Q: What does HSE06 give for Pt3V (space group Pm-3m)?
A: The volume is 14.9 Å³ per atom.
Experimentally, Pt3V (Pm-3m) has a volume of 14.59 Å³/atom (diffraction).

Task: estimate the r2SCAN+D3(BJ) result for C6H8P2O4 (space group P21/c).
Answer: volume 11.6 Å³ per atom

Q: What does PBEsol+DMFT at 600 K with a fixed double counting, paramagnetic give for NbAl12 (space group Im-3)?
A: The paramagnet's gap by DMFT is 0.0 eV, the mass enhancement by DMFT is 1.04, the electronic heat capacity coefficient γ by DMFT, per formula unit is 18.1 mJ/(mol K²), the largest instantaneous local moment along one axis by DMFT is 1.74 μB and the paramagnet's largest lasting local moment along one axis by DMFT is 0.18 μB.

Q: What does r2SCAN+rVV10 with HSE06 band edges give for a film of Sb2Te3(0001) [R-3m] on BaMoO4(101) [I41/a]?
A: The valence offset (film less substrate) is 2.38 eV and the conduction offset (film less substrate) is -2.93 eV.

Task: estimate the r2SCAN+rVV10 result for PbLiKCl4 (space group P21/m).
Answer: quadrupole coupling size (Li) 0.026 MHz, highest NQR line (Li) 0.014 MHz, field gradient Vzz (Pb) 17.0 ×10²¹ V/m² and field gradient's asymmetry (Pb) 0.29

Q: What does HSE06 give for Os2PbO2Cl6 (space group Immm)?
A: The calculated band gap is 1.93 eV.

Q: What does HSE06 give for Cu2BiPrO2S2 (space group P4mm) (remark: 4f levels left out)?
A: The calculated band gap is 1.55 eV.

Task: estimate the optB88-vdW result for Pt incorporated on the Ir sublattice (PtIr) (site 1 of 3) in Ir4MgSr2Sb3 (space group C222) (1 in 12).
Answer: density of states within about 0.4 eV of the Fermi level 0.553 states/eV per atom

Q: What does r2SCAN+SOC give for MnCr (space group Pm-3m) (1 + 1 superlattice) (remark: doubtful: the run may have ended in a false, metastable or unconverged electronic or spin state)?
A: The net moment is 3.13 μB per atom.

Task: estimate the r2SCAN+rVV10 result for a-Sn0.53Ga0.25In0.22O1.765 (remark: a learned potential made the glass).
Answer: electronic dielectric constant 4.18 and static dielectric constant 14.5

Task: estimate the r2SCAN result for Zn2SrK2O4 (space group C2/m).
Answer: rms displacement along one axis at 0 K (K) 0.061 Å, rms displacement along one axis at 0 K (Sr) 0.040 Å, rms displacement along one axis at 0 K (Zn) 0.046 Å and rms displacement along one axis at 0 K (O) 0.061 Å

Q: What does PBEsol+D3(BJ) give for Zn incorporated on the In sublattice (ZnIn) in GaInSeTe (space group P63mc) (1 in 8) (remark: doubtful)?
A: The net spin moment of the cell is 0.477 μB and the largest spin moment on one atom is 0.018 μB.